First-principles data

| Crystal | Symmetry | observed | Theory | Remark | Result |
|---|---|---|---|---|---|
| α-P3N5 | C2/c | - | r2SCAN | - | ion-clamped dielectric constant 3.78; lattice contribution to the static dielectric constant 4.26; optical index n 1.94; birefringence δ 0.120; normal-incidence reflectivity from ε∞ 0.103; electronic polarisability 11.3 Å³ per formula unit |
| YAlCO | P63mc | - | r2SCAN | - | ion-clamped dielectric constant 6.73; lattice contribution to the static dielectric constant 10.7; optical index n 2.59; birefringence δ 0.344; normal-incidence reflectivity from ε∞ 0.197; electronic polarisability 8.39 Å³ per formula unit |
| Ba2LuTaO6 | Fm-3m | - | r2SCAN | has imaginary modes | ion-clamped dielectric constant 4.34; lattice contribution to the static dielectric constant 33.5; optical index n 2.08; birefringence δ 0.000; normal-incidence reflectivity from ε∞ 0.123; electronic polarisability 18.5 Å³ per formula unit |
| CsHgBSe3 | Cmcm | - | HSEsol | - | ion-clamped dielectric constant 4.15; wavenumber of the lowest optical phonon at the Γ point -29 cm⁻¹; max. Gamma-point phonon frequency (incl. LO/TO splitting) 822 cm⁻¹ |
| Ca3SeO6 | R-3 | - | r2SCAN | - | ion-clamped dielectric constant 3.35; lattice contribution to the static dielectric constant 6.11; optical index n 1.83; birefringence δ 0.026; normal-incidence reflectivity from ε∞ 0.086; electronic polarisability 13.7 Å³ per formula unit |
| Ag2O3 | Fdd2 | - | r2SCAN | - | ion-clamped dielectric constant 11.36; wavenumber of the lowest optical phonon at the Γ point 108 cm⁻¹; max. Gamma-point phonon frequency (incl. LO/TO splitting) 614 cm⁻¹ |
| CaV2O4 | P21/m | - | r²SCAN+U and HSE06 | - | ion-clamped dielectric constant 4.17; lattice contribution to the static dielectric constant 7.57; optical index n 2.04; birefringence δ 0.342; normal-incidence reflectivity from ε∞ 0.117; electronic polarisability 10.3 Å³ per formula unit |
| MgGeF4 | C2 | - | r²SCAN and r²SCAN+rVV10 | - | ion-clamped dielectric constant 2.41; lattice contribution to the static dielectric constant 3.54; optical index n 1.55; birefringence δ 0.048; normal-incidence reflectivity from ε∞ 0.047; electronic polarisability 6.25 Å³ per formula unit |
| NASICON-type RbSn2(PO4)3 | - | - | HSE06 | - | ion-clamped dielectric constant 2.70; optical index n 1.64; birefringence δ 0.027; normal-incidence reflectivity from ε∞ 0.059; electronic polarisability 20.9 Å³ per formula unit |
| AgZn2GaSe4 | I-42m | - | r2SCAN | - | ion-clamped dielectric constant 7.07; lattice contribution to the static dielectric constant 2.98; optical index n 2.66; birefringence δ 0.007; normal-incidence reflectivity from ε∞ 0.206; electronic polarisability 30.4 Å³ per formula unit |
| SrAg2ZnF8 | P-1 | - | HSE06 | - | ion-clamped dielectric constant 2.71; optical index n 1.65; birefringence δ 0.238; normal-incidence reflectivity from ε∞ 0.060; electronic polarisability 14.7 Å³ per formula unit |
| Cu3Ni(OH)6Cl2 | R-3m | - | r²SCAN+U and HSE06 | - | ion-clamped dielectric constant 3.27; lattice contribution to the static dielectric constant 3.19; optical index n 1.81; birefringence δ 0.021; normal-incidence reflectivity from ε∞ 0.083; electronic polarisability 19.2 Å³ per formula unit |
| YIG (Y3Fe5O12) | - | electronic permittivity = 4.84 (garnet) | RPBE | - | ion-clamped dielectric constant 8.44 |
| SiP | C2/m | - | r²SCAN and r²SCAN+rVV10 | - | ion-clamped dielectric constant 8.50; lattice contribution to the static dielectric constant 0.84; optical index n 2.91; birefringence δ 0.539; normal-incidence reflectivity from ε∞ 0.239; electronic polarisability 7.06 Å³ per formula unit |
| BaSi2P2 | P42mc | - | r2SCAN | - | ion-clamped dielectric constant 9.70; lattice contribution to the static dielectric constant 6.33; optical index n 3.12; birefringence δ 0.147; normal-incidence reflectivity from ε∞ 0.264; electronic polarisability 20.9 Å³ per formula unit |
| aragonite-type LaBO3 | - | refractive index = 1.8 (at 589 nm, least principal value) | HSE06 | - | ion-clamped dielectric constant 3.40; optical index n 1.84; birefringence δ 0.095; normal-incidence reflectivity from ε∞ 0.088; electronic polarisability 6.58 Å³ per formula unit |
| BiMg2InO6 | R3 | - | HSE06 | - | ion-clamped dielectric constant 4.21; optical index n 2.05; birefringence δ 0.021; normal-incidence reflectivity from ε∞ 0.119; electronic polarisability 14.5 Å³ per formula unit |
| LaTaO4 | Pbca | LaTaO4 (monoclinic P21/c): electronic permittivity = 4.63 (ceramic, 300 K, infrared reflectivity fit) | HSE06 | - | ion-clamped dielectric constant 4.35; optical index n 2.09; birefringence δ 0.063; normal-incidence reflectivity from ε∞ 0.124; electronic polarisability 10.5 Å³ per formula unit |
| BiCo2F9 | C2 | - | r²SCAN+U and HSE06 | - | ion-clamped dielectric constant 2.91; lattice contribution to the static dielectric constant 7.29; optical index n 1.71; birefringence δ 0.096; normal-incidence reflectivity from ε∞ 0.068; electronic polarisability 15.3 Å³ per formula unit |
| SnTe2S6 | C2/m | - | HSE06 | - | ion-clamped dielectric constant 10.7; optical index n 3.26; birefringence δ 1.273; normal-incidence reflectivity from ε∞ 0.282; electronic polarisability 39.9 Å³ per formula unit |
| Li3IrH4 | Cmcm | - | r²SCAN shifted to the HSE06 gap | - | ion-clamped dielectric constant 18.0; long-wavelength birefringence 4.423; birefringence Δn at 589 nm 2.033; direct absorption onset at α = 1 μm⁻¹ 0.71 eV; calculated excess of the optical onset over the energy gap 0.07 eV |
| Cs3AsO4 | Pnma | - | r2SCAN | - | ion-clamped dielectric constant 2.76; lattice contribution to the static dielectric constant 5.60; optical index n 1.66; birefringence δ 0.004; normal-incidence reflectivity from ε∞ 0.062; electronic polarisability 16.6 Å³ per formula unit |
| Ba2Sr2CaTi5O15 | Pm | - | r2SCAN | - | ion-clamped dielectric constant 5.39; optical index n 2.32; birefringence δ 0.106; normal-incidence reflectivity from ε∞ 0.158; electronic polarisability 43.6 Å³ per formula unit; highest polar LO phonon frequency 825 cm⁻¹ |
| PdAlCr4S8 | I-4m2 | - | r²SCAN and PBEsol+U | - | ion-clamped dielectric constant 12.3; lattice contribution to the static dielectric constant 2.34; optical index n 3.51; birefringence δ 0.151; normal-incidence reflectivity from ε∞ 0.309; electronic polarisability 47.0 Å³ per formula unit |